DFT results

Formula; Space group; Case; Method; Volume [Å³ per atom]; lab value
SnGeTe3; #14; -; r²SCAN+rVV10; 33.5; -
TiTaVO6; I41md; -; r²SCAN+U; 10.9; -
In2Te; #12; (001) biaxial strain, ε = -1.5%; GGA-PBEsol; 28.9; -
Ba2(CN2)ICl; Cm; -; r²SCAN+rVV10; 28.5; -
Pt3AuAs8; R-3; -; PET-MAD-S 1.6 (machine-learned potential); 18.7; -
GaP; #136; -; GFN1-xTB (tight binding); 23.7; GaP (F-43m): volume = 20.24 Å³/atom (diffraction)
SrEuAu2P2; #44; -; GGA-PBEsol; 21.8; -
Li2PbSe2; #164; -; PET-OMAD-S (machine-learned potential); 22.3; -